First-principles data

We ran r2SCAN on Cu2Mg (space group P63/mmc) and found that its unscreened plasma energy of free electrons is 7.09 eV, its least unscreened plasma energy over polarisations is 6.46 eV, its lowest plasmon is 11.01 eV, its plasmonic quality −ε1/ε2 at 633 nm is 1.9, its sunlight absorbed by an opaque piece is 17 % and its daylight through a 10 nm film is 36 %.
We ran r²SCAN + spin-orbit coupling on electrons in Sc2OSe2 (space group C2/m) and found that its Seebeck coefficient at 600 K (doping 1e+18 per cm³) is -638 μV/K, its Seebeck coefficient at 600 K (doping 1e+19 per cm³) is -440 μV/K, its Seebeck coefficient at 600 K (doping 1e+20 per cm³) is -246 μV/K and its Seebeck coefficient at 600 K (doping 1e+21 per cm³) is -82 μV/K.
We ran r2SCAN on NiAuIn2 (space group P-3m1) and found that its mean Bader basin volume (Ni) is 14.5 Å³, its mean Bader basin volume (Au) is 24.8 Å³ and its mean Bader basin volume (In) is 19.7 Å³.
We ran r²SCAN+D3(BJ)-ATM on the (11-20) InMg2N surface (space group R-3m) (6.4-Å-thick slab) and found that its surface energy is 1.32 J/m2.
When trigonal Mo2ZrO8 (space group P-31c) is calculated with r²SCAN+rVV10 (remark: has imaginary modes; without LO-TO splitting), the highest zone-center phonon frequency is 1021 cm-1.
When CrBaF6 (space group C2/m) is calculated with r²SCAN+U, the formation energy is -3.35 eV/atom.
When Bi2AsTe (space group R-3m) is calculated with PBEsol + spin-orbit coupling, the highest phonon energy is 17 meV.
When SnPt12Y3 (space group P4/mmm) is calculated with r2SCAN, the unscreened plasma energy of free electrons is 3.51 eV, the least unscreened plasma energy over polarisations is 2.85 eV, the lowest plasmon is 12.91 eV, the sunlight absorbed by an opaque piece is 43 %, the daylight through a 10 nm film is 14 % and the width of hyperbolic range is 0.00 eV.
Experimentally, ZnSe (F-43m) has an electronic permittivity of 5.9 and a refractive index of 2.42 (at 7000 nm). When wurtzite ZnSe is calculated with r2SCAN, the mean electronic relative permittivity is 6.307 and the long-wavelength refractive index (mean over directions) is 2.511.
When p-type carriers in Ga2S3 (space group R-3m) is calculated with r²SCAN + spin-orbit coupling (remark: The undoped crystal's own electrons and holes change the coefficient by 10 μV/K or more up to 10¹⁹ per cm³ at 600 K and up to 10²⁰ at 900 K, and the second set's often at heavier doping and lower temperature too. Those values, of which some even have their sign reversed, hang on the gap, and on giving electrons and holes the same relaxation time. r2SCAN usually makes a gap too narrow), the Seebeck coefficient at 900 K (doping 1e+18 per cm³) is -157 μV/K, the Seebeck coefficient at 900 K (doping 1e+20 per cm³) is 371 μV/K and the Seebeck coefficient at 900 K (doping 1e+21 per cm³) is 214 μV/K.
When C5H5CdCl3N4 (space group P21/c) is calculated with r²SCAN+rVV10, the theoretical band gap is 3.41 eV.
When KRhHfS3 (space group P21/m) is calculated with r2SCAN, the nearest neighbours (Rh–S) is 2.31 Å, the nearest neighbours (Hf–S) is 2.50 Å and the nearest neighbours (K–S) is 3.14 Å.
When NdV2O6(IO3) (space group Pbcm) is calculated with r²SCAN shifted to the HSE06 gap, the refractive index at 589 nm (along a) is 2.16, the refractive index at 589 nm (along b) is 2.19 and the refractive index at 589 nm (along c) is 2.11.
We ran r2SCAN on ZrNi6Ga (space group P4/mmm) and found that its reflectance (450 nm) is 56 %, its reflectance (550 nm) is 63 %, its reflectance (633 nm) is 67 % and its reflectance (650 nm) is 67 %.
We ran r²SCAN+rVV10 on KPb2YBr8 (space group P2/m) and found that its energy above hull is 54 meV/atom, its cohesive energy is 3.48 eV/atom, its density is 4.57 g/cm³ and its formation energy with spin-orbit coupling is -1.483 eV/atom.
When MgYSe2 (space group R3m) is calculated with r2SCAN, the absorption of a small sphere in water (400 to 700 nm) is 9.2 μm²/μm³ and the absorption of a small sphere in water (700 to 1350 nm) is 1.8 μm²/μm³.
When p-type carriers in AlGeS (space group R-3m) is calculated with r²SCAN + spin-orbit coupling (remark: The undoped crystal's own electrons and holes change the coefficient by 10 μV/K or more up to 10¹⁸ per cm³ at 600 K and up to 10¹⁹ at 900 K, and the second set's often at heavier doping and lower temperature too. Those values hang on the gap, and on giving electrons and holes the same relaxation time. r2SCAN usually makes a gap too narrow. HSE06 gives these bands a gap of 0.78 eV), the Seebeck coefficient at 300 K (doping 1e+18 per cm³) is 400 μV/K, the Seebeck coefficient at 300 K (doping 1e+19 per cm³) is 204 μV/K and the Seebeck coefficient at 300 K (doping 1e+20 per cm³) is 60 μV/K.
When a film of cubic TiN (100) on hexagonal K3Sb (10-11) is calculated with r²SCAN+rVV10 (remark: this method failed a lab check: work of separation), the work of separation is 0.390 J/m².
We ran r2SCAN on ZnIn2Sn (space group P4/mmm) and found that its states at Fermi level with spin-orbit coupling is 0.42 per eV per atom.
When GaNa3Br4 (space group Cmmm) is calculated with r²SCAN+rVV10, the energy above hull is 65 meV/atom, the cohesive energy is 3.00 eV/atom and the density is 3.53 g/cm³.
We ran r2SCAN on MnCN2 (space group R-3m) (at T = 600 K) and found that its lattice thermal conductivity (a) is 3.5 W/(m K), its lattice thermal conductivity (b) is 3.5 W/(m K) and its lattice thermal conductivity (c) is 5.7 W/(m K).
We ran PBEsol on Pt3Pd3Cr2 (space group Fmmm) (ferromagnetic (100) sheets with alternating magnetization) and found that its density is 14.66 g/cm³ and its mean distance to the nearest neighbour is 2.715 Å.
We ran r²SCAN+rVV10 on Bi2Ba2O2Te3 (space group C2/m) and found that its highest mode slope is 1.2 cm-1/GPa, its highest mode Gruneisen parameter is 0.09, its least Gruneisen parameter of modes from 50 cm-1 is 0.08 and its bulk modulus is 36 GPa.
In the lab, Mn2Ca3O7 (Cmc21) shows a band gap of 1.29 eV (polycrystal, 295 K, diffuse reflectance). When Mn2Ca3O7 (space group Cmcm) is calculated with HSE06, the theoretical band gap is 2.69 eV.